Simulation summary

| Crystal | Space group | Case | Functional | Remark | Result | experiment |
|---|---|---|---|---|---|---|
| orthorhombic TaI2Cl2 | Immm, orthorhombic | I vacancy, 4j, frac. coords. 0.5 0 0.19, atomic μ fixed by the host's decomposition phases | r2SCAN+rVV10 with HSE06 band edges | further charges may be stable | formation energy in the +1 charge state with the Fermi level at the valence band maximum 0.29 eV; formation energy in the 0 charge state with the Fermi level at the valence band maximum 1.81 eV | - |
| NaCrGe2Cl8 | P-1 | - | r2SCAN+U+rVV10 | - | mean atomic volume 24.3 A^3/atom | - |
| rhombohedral Ba3GdTiS6 | R-3c, rhombohedral | - | r2SCAN+rVV10 | - | energy above hull (E_hull) 0.0 meV atom⁻¹; cohesive energy 5.45 eV atom⁻¹; crystallographic density D_x 4.73 g/cm³ | - |
| monoclinic Cu2ZnSiSeS3 | Cm, monoclinic | mobile electrons | HSE06 + SOC | - | Seebeck coefficient α for a doping density of 1e+18/cm³ at 900 K -473 μV/K; Seebeck coefficient α for a doping density of 1e+19/cm³ at 900 K -283 μV/K; Seebeck coefficient α for a doping density of 1e+20/cm³ at 900 K -152 μV/K | - |
| γ-manganese tetraphosphide | - | - | r2SCAN + SOC | The undoped crystal's own electrons and holes change the coefficient by 10 μV/K or more up to 10¹⁸ per cm³ at 600 K and up to 10¹⁹ at 900 K, and the second set's often at heavier doping and lower temperature too. Those values hang on the gap, and on giving electrons and holes the same relaxation time. r2SCAN usually makes a gap too narrow. HSE06 gives these bands a gap of 1.70 eV | undoped Seebeck coefficient at 600 K 209 μV/K; undoped Seebeck coefficient at 900 K 159 μV/K | - |
| monoclinic CaTe2O5 | P2_1/c, monoclinic | - | r2SCAN shifted to the HSE06 gap | - | refractive index in the long-wavelength limit 1.91; high-frequency relative permittivity 3.66; n(589 nm) 1.96; birefringence in the long-wavelength limit 0.113; birefringence (λ = 589 nm) 0.126; Abbe value 28 | - |
| CH/zirconium nitride bromide heterobilayer | - | - | HSE06 with r2SCAN's spin-orbit shift | unreliable, as it has next to no gap | calculated energy gap of ZrNBr 2.58 eV; calculated energy gap of CH 4.32 eV | - |
| orthorhombic NaBaEuSi3O9 | P2_12_12_1, orthorhombic | - | r2SCAN | - | Ba 5p orbital occupancy per atom 5.9; occupied Ba 5p band center relative to the valence band maximum -10.30 eV; Eu 5d orbital occupancy per atom 1.1; occupied Eu 5d band center relative to the valence band maximum -3.05 eV; Eu 4f orbital occupancy per atom 6.2; occupied Eu 4f band center relative to the valence band maximum -0.79 eV | - |
| monoclinic HfAl4GeSb | Pm, monoclinic | - | r2SCAN | - | crystallographic density D_x 5.20 g/cm³; energy relative to competing phases 305 meV atom⁻¹; cohesive energy 3.90 eV atom⁻¹; total DOS at the Fermi energy 0.36 per eV per atom | - |
| YNb2Ga4 | I4/mmm | - | r2SCAN | - | compression modulus 126 GPa | - |
| m-hafnium dioxide | - | - | r2SCAN | - | calculated E_g 4.59 eV | band gap 5.9 eV |
| orthorhombic Ag2HgSnSe2Te2 | Fmm2, orthorhombic | - | r2SCAN | - | E_form -0.23 eV atom⁻¹ | - |
| tetragonal Y4MgIn3 | I4/mmm, tetragonal | - | r2SCAN | - | compression modulus 58 GPa | - |
| Pb2WO5 | C2/m | electrons | r2SCAN + SOC | - | highest power factor normalised by the relaxation time at room temperature 6.2 ×10¹⁰ W/(m K² s); highest power factor normalised by the relaxation time at 600 K 14 ×10¹⁰ W/(m K² s); highest power factor normalised by the relaxation time at 900 K 18 ×10¹⁰ W/(m K² s) | - |
| cubic CuMn5S8 | F-43m, cubic | - | r2SCAN | - | E_form -0.86 eV atom⁻¹ | - |
| hexagonal Fe2Ni7 | P-62m, hexagonal | - | r2SCAN | - | unscreened Drude plasma energy 5.71 eV; minimum Drude plasma frequency over polarization directions 5.05 eV; plasmonic FOM (−Re ε/Im ε) at 633 nm 0.35; total solar absorptance of an opaque surface 32 %; light transmittance τ_v of a 10 nm layer 16 %; spectral width of the indefinite-permittivity range 0.00 eV | - |
| NaSr3PtO6 | R-3c | - | r2SCAN | - | ρλ product along the least favorable axis 66.6 ×10⁻¹⁶ Ω m²; transport spin polarization P_t -99 % | - |
| orthorhombic SrYAgTe2Se | Cmcm, orthorhombic | - | r2SCAN+rVV10 | - | calculated lowest direct bandgap 1.57 eV; calculated band-gap energy (incl. SOC) 1.03 eV | - |
| In2AlAs2Sb | P1 | neutral As vacancy (site 3 of 4), 24-atom cell | r2SCAN | - | mean outward relaxation of the nearest neighbours around the defect -0.243 Å; maximum host-atom displacement 0.745 Å | - |
| rhombohedral CsPbF3 (cesium lead trifluoride) | R3c, rhombohedral | - | r2SCAN+rVV10 | - | E_form -2.74 eV atom⁻¹ | - |
| NbTe3 | P21/m | - | r2SCAN+rVV10 | - | unscreened plasma frequency 1.52 eV; root mean square (RMS) electron velocity on the Fermi surface 3.32 ×10⁵ m/s; ρλ 73.7 ×10⁻¹⁶ Ω m²; lowest Drude plasma frequency 0.62 eV; plasma frequency along the direction where it is highest 2.36 eV; electrical resistivity times electron mean free path (ρ·λ) for transport along the best axis 31.5 ×10⁻¹⁶ Ω m² | - |
| orthorhombic Mg3HgO4 | Cmmm, orthorhombic | - | r2SCAN | - | shortest Mg–O distance 2.07 Å; shortest Hg–O distance 2.31 Å | - |
| trigonal TaNb2VN4 | P3m1, trigonal | neutral vanadium vacancy, 32-atom supercell, referenced to the pure elements | PBEsol | - | E_form 4.31 eV | - |
| a-GeSbTeSe (atomic ratio Ge:Sb:Te:Se = 25:20:16:39) | - | - | r2SCAN+rVV10 | a learned potential made the glass | dens. 5.127 g/cm³; Young's modulus 22.5 GPa; average number of nearest neighbors per atom 2.76; mean bond distance 2.608 Å; formation energy -0.0952 eV atom⁻¹ | - |